Simulation summary

formula	symmetry	case	experiment	method	remark	result
wolframite-type scandium niobate	-	substitutional hafnium on the niobium site (HfNb), 1 in every 4 substituted	undoped ScNbO4 (monoclinic wolframite-type, P2/c): band gap = 4.8 eV (powder, UV-vis diffuse reflectance)	RS-DDH	-	calculated widest gap near the Fermi level 4.447 eV; calculated gap between filled and empty levels 0.660 eV; net spin moment of the cell 1 μB; largest spin moment on one atom 0.215 μB
BaMn2(PO4)2	#148	-	-	r2SCAN+U	-	magnetic moment 0.0 μB/atom
Na3Tl3PuBr8	#166	-	-	r2SCAN+U	-	nearest neighbours (Na–Br) 3.00 Å; nearest neighbours (Pu–Br) 3.02 Å; nearest neighbours (Tl–Br) 3.34 Å
BaSr3Pd	#107	-	-	r2SCAN+rVV10	-	formation energy -0.3 eV/atom
melt-quenched amorphous Al2O3	-	substitutional lead on the aluminum site (PbAl), mean of the individual site values	-	HSE	this method failed its lab check; a learned potential made the glass	transition level above valence band (+1/0) 2.24 eV; transition level below conduction band (+1/0) 3.22 eV; transition level above valence band (0/-1) 1.91 eV; transition level below conduction band (0/-1) 3.55 eV; transition level above valence band (+1/-1) 2.08 eV; transition level below conduction band (+1/-1) 3.39 eV
BaIrCuAl5	Imm2	-	-	r²SCAN	-	shear modulus 55.7 GPa; Young's modulus 133 GPa; Poisson ratio 0.20; density 5.68 g/cm³; hydrostatic bulk modulus 70.9 GPa; universal anisotropy index 0.26
ZrWAl	#74	-	-	r²SCAN	-	volume 18 Å³/atom
Ba2Ag2S3	#12	-	-	r2SCAN+rVV10	-	energy above hull 44 meV/atom; cohesive energy 4.28 eV/atom; density 5.55 g/cm³